Computed values

r²SCAN run on β-Si3N4 (space group P63/m) finished: heat of formation = -1.28 eV atom⁻¹; vs experiment: formation enthalpy -828 kJ/mol (powder, 298.15 K, fluorine combustion calorimetry)
r²SCAN run on Ba2PbRu3O9 (space group No. 166) finished: heat of formation = -1.73 eV atom⁻¹
r2SCAN+rVV10 run on Rb2LiYSb2 (space group No. 72) finished: heat of formation = -0.87 eV atom⁻¹
PBEsol run on CaWO4 (space group P2/c) finished: heat of formation = -2.70 eV atom⁻¹; vs experiment: CaWO4 (I41/a): formation enthalpy -392.5 kcal/mol (298 K)
r2SCAN+rVV10 run on CsTbZnS3 (space group No. 63) finished: heat of formation = -1.79 eV atom⁻¹
r²SCAN run on TaZn (space group No. 67) finished: heat of formation = -0.03 eV atom⁻¹
r²SCAN run on La2ScCu (space group No. 99) finished: heat of formation = -0.04 eV atom⁻¹
r²SCAN run on Ca4Pd2Pt (space group R-3m) finished: heat of formation = -0.69 eV atom⁻¹
PBEsol run on BaLaPSe (space group No. 160) finished: heat of formation = -1.72 eV atom⁻¹
r²SCAN run on LiGdSi2 (space group Pnma) finished: heat of formation = -0.61 eV atom⁻¹
r2SCAN+rVV10 run on Hg2BeTe3 (space group No. 36) finished: heat of formation = -0.25 eV atom⁻¹
r²SCAN run on Sc3MgC (space group No. 194) finished: heat of formation = -0.33 eV atom⁻¹